Simulation summary

Compound & Space group & Case & lab value & Functional & V/N [Å3/atom] \\
\hline
Zn5S3SeTe & R3m & - & - & PBEsol & 21.5 \\
InPaV2O8 & I-4 & - & - & r²SCAN & 11.5 \\
Y3As2Se & P-3m1 & - & - & r²SCAN & 24.5 \\
Sn3CdS4 & Pm-3m & - & - & PBEsol & 22.6 \\
TaNb2V2 & Cm & - & - & BEEF-vdW & 16.4 \\
Ba2YFe3O8 & P4/mmm & (100) biaxial strain, ε = -2.25% & - & CHGNet 0.3.0 (machine-learned potential) & 13.3 \\
Ba2Zn4Bi3P & C222 & (001) biaxial strain, ε = +1.5% & - & r2SCAN+SOC & 27.0 \\
Cs3Rb3NiF8 & R-3m & - & - & r2SCAN+U & 23.7 \\
Nb7Pt & I4/mmm & - & - & MACE-MPA-0 (machine-learned potential) & 17.8 \\
MgNi2V2O8 & Cmce & - & - & r²SCAN & 10.7 \\
MoNi2Si3 & R3m & - & - & MACE-MPA-0 (machine-learned potential) & 13.9 \\
Pb3Sn2S2Se3 & R3m & - & - & rev-vdW-DF2 & 28.4 \\
Rb2GeW3O12 & C2 & - & - & r²SCAN & 14.6 \\
Na2Co5Mo4O16Cl4 & P-1 & - & - & r2SCAN+U & 15.4 \\
Li2CaTiO4 & I-42m & - & - & HSE06 & 11.2 \\
monoclinic V6C5 & C2/m & - & V6C5 (P3112): volume = 9.79 Å³/atom (diffraction) & r²SCAN & 9.7 \\
Ca8Ir2In & C2 & - & - & r²SCAN & 31.5 \\
Hf4Zr6Ga3Sb3 & P-62m & - & - & PBEsol & 20.5 \\
SrZr2VN5 & P21/m & - & - & r²SCAN & 12.5 \\
CN & Pnnm & - & - & HSE12s & 6.0 \\
MgAg2GeS4 & P-42m & - & - & PET-OMAD-S (machine-learned potential) & 21.8 \\
Ba2LaRuO6 & R-3 & -1.6% uniaxial strain parallel to [1-100] & unstrained Ba2LaRuO6 (P-1): volume = 15.59 Å³/atom (diffraction) & HSE06 & 15.5 \\
YSO & C2/m & Cm ordered phase, 54% dissimilar pairs & - & SevenNet-0 (machine-learned potential) & 17.7 \\
CsKAl6O4N4 & C222 & - & - & r2SCAN+rVV10 & 12.3 \\
Ni2Zn11 & I-43m & - & volume = 13.65 Å³/atom (diffraction) & r²SCAN & 13.2 \\
Rb3Ac3PaSe8 & R-3m & - & - & r2SCAN+rVV10 & 37.3 \\
Y2RhPt9 & P4/mmm & - & - & r²SCAN & 16.5 \\
Au3TaSe4 & P-43m & - & - & LDA & 26.4 \\
Fe2Nb5VSe20 & Pm & - & - & r2SCAN+rVV10 & 21.8 \\
Ti2Ge & P-62m & - & - & PBEsol & 15.9 \\
GeSi4 & I4_1/amd & - & - & r2SCAN+SOC & 20.6 \\
IrCu4 & Immm & - & - & PBEsol & 12.1 \\